Calculated properties

a Na2HgO2(001)/Cu2CdSiTe4(110) stack was studied in r2SCAN+rVV10 with HSE06 band edges, where its valence band lineup (Na2HgO2 measured from Cu2CdSiTe4) equals -0.66 eV and its conduction band lineup (Na2HgO2 measured from Cu2CdSiTe4) equals 0.99 eV.

Within r2SCAN with spin–orbit coupling, SrAg4Sb2 in R-3m (remark: The undoped crystal's own electrons and holes change the coefficient by 10 μV/K or more up to 10²¹ per cm³ at 300 K, up to 10²¹ at 600 K and up to 10²¹ at 900 K, and the second set's often at heavier doping and lower temperature too. Those values, of which some even have their sign reversed, hang on the overlap, and on giving electrons and holes the same relaxation time. r2SCAN can close a real gap. HSE06 gives these bands no gap) is found to have a 300 K thermoelectric power (TEP) without doping of -10 μV/K, a 600 K thermoelectric power (TEP) without doping of -21 μV/K and a 900 K thermoelectric power (TEP) without doping of -28 μV/K.

Within r²SCAN, La2Pt8Sn in Amm2 is found to have a reflectance (λ = 450 nm) of 51 %, a reflectance (λ = 550 nm) of 56 %, a reflectance (λ = 633 nm) of 60 % and a reflectance (λ = 650 nm) of 60 %.

A Na-for-Sn substitution adjacent to an Y-for-Sn substitution (NaSn–YSn) in α-SnO was studied in HSE, where its binding energy of the complex (energy released on pairing) for Fermi energy at the valence band edge equals 0.23 eV, its binding energy of the complex (energy released on pairing) for Fermi energy at mid-gap equals 0.23 eV, its binding energy of the complex (energy released on pairing) for Fermi energy at the conduction band edge equals 0.23 eV and its binding energy of the complex (energy released on pairing) for neutral pair from neutral constituents equals 0.84 eV.

Within r2SCAN+rVV10, RbCu2I3 in Cmcm is found to have a distance to the convex hull of 11 meV per atom, an atomization energy per atom of 2.93 eV atom⁻¹, a density of 4.97 g cm⁻³ and a SOC-corrected formation energy of -0.674 eV atom⁻¹.

C13H20O2 in Cc was studied in r2SCAN+rVV10, where its conduction-band effective mass equals 7.60 mₑ.

Within r2SCAN+DMFT at 600 K with a fixed double counting, Mo2CrSi2 in P4/mbm (double counting: fixed, bands: r2scan, kelvin: 600) is found to have a smaller of the magnetic-ion shares of the valence and conduction band edge states in DMFT, taken as 0 when no gap exists or a wide band sets it of 0.00 %.

Within r2SCAN+U, NaCo(HCO2)3 in C2 is found to have a number of 3d electrons per cobalt atom in filled states of 7.2, a barycentre of the filled part of the Co 3d band referenced to the valence band edge Ev of -2.13 eV, a number of 1s electrons per hydrogen atom in filled states of 0.8, a barycentre of the filled part of the H 1s band referenced to the valence band edge Ev of -5.80 eV, a number of 2p electrons per carbon atom in filled states of 2.0 and a barycentre of the filled part of the C 2p band referenced to the valence band edge Ev of -6.34 eV.

Within r²SCAN, NiAs-type PtSb is found to have a density of 12.57 g cm⁻³, an energy relative to competing phases of 10 meV per atom, an atomization energy per atom of 4.52 eV atom⁻¹ and a DOS at EF of 0.43 per eV per atom.

Within r²SCAN, Pt in I4/mmm is found to have a cell volume per atom of 15.5 Å³/atom. Measurements on Pt (Fm-3m) find a volume of 15.08 Å³/atom (diffraction).

Within r²SCAN, an YZrAs2(10-11) slab in R-3m (top layer Y, then As) is found to have an electron work function of 2.77 eV.

a VIrGe(311) slab in F-43m (top layer half a plane of Ir, then V, from the bulk band edges) was studied in HSE, where its surface ionization potential (IP) equals 4.47 eV.

TlTiO(PO4) in Pna21 was studied in r²SCAN, where its nearest-neighbour bond length d(P–O) equals 1.53 Å, its nearest-neighbour bond length d(Ti–O) equals 1.77 Å and its nearest-neighbour bond length d(Tl–O) equals 2.70 Å.

NiAuF6 in R-3 was studied in r2SCAN+U, where its electron mass m* in the basal (ab) plane equals 4.6 mₑ and its me* along c equals 2.1 mₑ.

Within GGA-PBEsol, WMoPt4 in P4/mmm (+0.8% uniaxial strain along [001]) is found to have a softest optical mode frequency at q = 0 (negative if unstable) of 45.98 cm-1.

Within r²SCAN, CsNO2 in P3_121 is found to have a number of 5p electrons per cesium atom in filled states of 6.0, a barycentre of the filled part of the Cs 5p band referenced to the valence band edge Ev of -7.31 eV, a number of 2p electrons per nitrogen atom in filled states of 2.6, a barycentre of the filled part of the N 2p band referenced to the valence band edge Ev of -6.02 eV, a number of 2p electrons per oxygen atom in filled states of 4.5 and a barycentre of the filled part of the O 2p band referenced to the valence band edge Ev of -3.79 eV.